1. Fe₆RhPd₅ in Immm: r2SCAN + SOC total spin magnetisation (μ₀M_spin) 1.53 T
2. KGeO(PO₄) in Pna2₁, V(O), 4a site (0.23, 0.55, 0.69), most favorable growth conditions for the defect: r2SCAN with HSE06 band edges ΔE_f(q = +2) with the Fermi energy at the VBM -4.41 eV, ΔE_f(q = +1) with the Fermi energy at the VBM -1.23 eV, ΔE_f(q = 0) with the Fermi energy at the VBM 1.63 eV, ΔE_f(q = -1) with the Fermi energy at the VBM 6.03 eV, ΔE_f(q = -2) with the Fermi energy at the VBM 10.66 eV
3. WOI₃ in P4₂/mnm: r2SCAN+U+rVV10 average on-site force constant of W 312 N/m, average on-site force constant of O 209 N/m, average on-site force constant of I 79 N/m
4. YNiRh₂ in R3̄m: DFT-r2SCAN rhodium electric field gradient (V_zz) -4.68 ×10²¹ V/m², η_Q(Rh) 0.18
5. CdAt₂ in R3̄m, two-dimensional structure, 4-layer slab: DFT (LDA) energy of cleavage 0.13 J/m2
6. Cu2BeSiS4 in I-4, temperature: 300: DFT-r2SCAN lattice thermal conductivity along the most conductive direction at 300 K (BTE, r2SCAN) 8.51 W m-1 K-1, r2SCAN-BTE orientationally averaged lattice thermal conductivity at 300 K in the isotopically pure limit 8.03 W m-1 K-1, Γ_4ph/Γ_total of heat-carrying phonons at 300 K (r2SCAN, BTE) 9.9 %, thermal-conductivity-weighted median phonon mean free path at 300 K from r2SCAN BTE calculations 234.6 nm, lattice thermal conductivity κ_a at 300 K from r2SCAN BTE calculations 7.72 W m-1 K-1, κ_ph(300 K) parallel to b from the Peierls–Boltzmann equation at the r²SCAN level 7.72 W m-1 K-1
7. MoMnGe in Pnma, double counting: fixed, bands: pbesol, kelvin: 600: PBEsol+DMFT at 600 K with a fixed double counting magnetic-ion contribution to the states at the poorer edge of the DMFT gap (0 if there is no gap or a wide band sets it) 0.00 %
8. SrRuFeO6 in P-31c, -4.5% biaxial strain in the (0001) plane: DFT-PBEsol (remark: doubtful: the gap is so narrow that the bands may be crossed or inverted) calculated band gap E_g 0.09 eV
9. Ca₂FeTaO₆ in P2₁/c: r2SCAN+U tantalum electric field gradient (V_zz) -3.56 ×10²¹ V/m², η_Q(Ta) 0.85, Ta quadrupolar coupling constant C_Q (absolute value) 273 MHz, highest-frequency Ta NQR line 54.0 MHz
10. MoO3 on CdI2: HSE06 with r2SCAN's spin-orbit shift (remark: unreliable, as it has next to no gap) calculated energy gap of the bottom layer 3.12 eV, calculated energy gap of the top layer 3.04 eV
11. CuHg₂BS₄ in I4̄: DFT-r2SCAN maximum longitudinal piezoelectric stress coefficient 0.39 C m⁻², piezoelectric coefficient d_33 maximized over crystal orientation 5.2 pC/N, maximum shear piezoelectric charge constant 15.8 pC/N, magnitude of the hydrostatic piezoelectric strain constant 0.0 pC/N, highest longitudinal piezoelectric coefficient g 29.6 mV m/N, square of the maximum thickness-mode electromechanical coupling factor 0.7 %
12. orthorhombic K₃SbS₄: revPBE+D3 lattice constant a 10.557 angstrom, lattice constant b 11.091 angstrom, cell length c 7.612 angstrom; vs experimental value: a = 10.712, b = 11.289, c = 7.705 Å (diffraction, on the paper's own axes)
13. Ba₅Sr₂Au₂ in P3̄m1: MACE-MPA-0 (machine-learned potential) Voigt–Reuss–Hill shear modulus 4.83 GPa, modulus of elasticity (Hill average) 12.43 GPa, elastic stiffness c11 15.85 GPa, elastic stiffness c12 5.66 GPa, elastic stiffness c13 6.39 GPa, elastic stiffness c33 18.66 GPa
14. ZrNi2Rh in P4/mmm: r2SCAN + SOC total spin magnetisation (μ₀M_spin) 0.14 T
15. Ba2FeO4 in Pnma: r2SCAN+U shifted to the HSE06 gap RI at 589 nm (along a) 2.21, refractive index for 589 nm light polarised parallel to the b-axis 2.32, real part of the refractive index for E ∥ c at 589 nm 2.08
16. In₂Al₅P₆As in R3m: PET-OMAD-S (machine-learned potential) Voigt–Reuss–Hill shear modulus 36.37 GPa, modulus of elasticity (Hill average) 93.91 GPa, elastic stiffness c11 130.4 GPa, elastic stiffness c12 51.64 GPa, elastic stiffness c13 41.85 GPa, elastic stiffness c33 143.3 GPa
17. RbCO₃ in C2/c: DFT-r2SCAN m* of holes at 14° from the normal to (100) 2.8 m0
18. BaCa₂ in Fd3̄m: DFT-r2SCAN atomic volume 53.4 Å³ per atom
19. ordered Cs₀.₂₅Rb₀.₇₅Cl₂ in Cm: PET-OMAD-S (machine-learned potential) frequency of the lowest Γ-point optical mode (negative values denote imaginary frequencies) 24.76 cm⁻¹
20. NdEuCuS₃ in Pnma: DFT-r2SCAN europium electric field gradient (V_zz) -3.66 ×10²¹ V/m², η_Q(Eu) 0.35, Eu quadrupolar coupling constant C_Q (absolute value) 79.8 MHz, highest-frequency Eu NQR line 23.4 MHz, copper electric field gradient (V_zz) 2.14 ×10²¹ V/m², η_Q(Cu) 0.25
21. Cs₃TlCo₂Br₈ in P3̄m1: DFT-HSE06 calculated smallest valence-to-conduction band separation at the same k-point 3.80 eV, bandgap calculated with spin–orbit coupling (SOC) 3.68 eV
22. LaCuAs in P6₃/mmc: DFT-r2SCAN atomic volume 21.5 Å³ per atom
23. CaPd₃B in Cmcm: DFT-r2SCAN ε_2^inter(3 eV) 7.7, ε_2^inter(5 eV) 4.0
24. Sc₂O₂S in P6₃/mmc, at a temperature of 300 K: DFT-r2SCAN phonon frequency below which 50% of the heat is carried 136 cm⁻¹, phonon frequency below which 90% of the heat is carried 279 cm⁻¹
25. Mg5CdO6 in C2/m: AMSET without the carriers' screening of phonons (r2SCAN's bands fitted to HSE06's, with spin-orbit coupling) ratio of POP to total scattering rate for electrons in the pristine crystal at T = 900 K 99 %, ratio of the maximum n-type power factor along the best axis to the worst-axis power factor at the same carrier concentration (AMSET, 900 K) 1.0, peak n-type thermoelectric power factor S²σ at 900 K along the most favorable axis, from AMSET 2.0 μW/(cm K²), n-type electrical conductivity from AMSET at a carrier density of 10¹⁹ cm⁻³ and T = 900 K 16 S/cm, AMSET-calculated mobility at 900 K for an electron concentration of 10¹⁹ cm⁻³ 10 cm2/V·s
26. Zn₇S₆Te in Imm2: DFT-HSE06 highest Γ-point phonon frequency of the simulation cell 334.3 cm⁻¹
27. La₂NiPd₃Ga₂ in P3m1, (101̄0) surface plane, half a layer of Ga termination above LaNiPd: DFT-r2SCAN E_vac − E_F 3.81 eV
28. In₂TiO₃ in Pnma: r2SCAN+U shifted to the HSE06 gap RI at 589 nm (along a) 3.03, refractive index for 589 nm light polarised parallel to the b-axis 3.51, real part of the refractive index for E ∥ c at 589 nm 3.48
29. AuGaTe2 in I-42d, +2.4% uniaxial strain along [110]: DFT-PBEsol atomic volume 29.7 Å³ per atom
30. Ba₂In₂O₅ in P4/mmm: DFT-r2SCAN frequency of the strongest IR mode 547 cm⁻¹, intensity of the strongest IR band 1940 km/mol, total integrated IR intensity 6053 km/mol, ω_LO,max 742 cm⁻¹
31. K₂Zr(BO₃)₂ in R3̄m, valence-band holes: HSE06 + SOC thermopower at 900 K for a doping level of 1e+18 cm⁻³ 728 μV/K, thermopower at 900 K for a doping level of 1e+19 cm⁻³ 530 μV/K, thermopower at 900 K for a doping level of 1e+20 cm⁻³ 332 μV/K, thermopower at 900 K for a doping level of 1e+21 cm⁻³ 141 μV/K
32. ordered Ge₀.₇₅Si₀.₂₅ in P4̄m2: DFT-r2SCAN heat of formation 0.01 eV atom⁻¹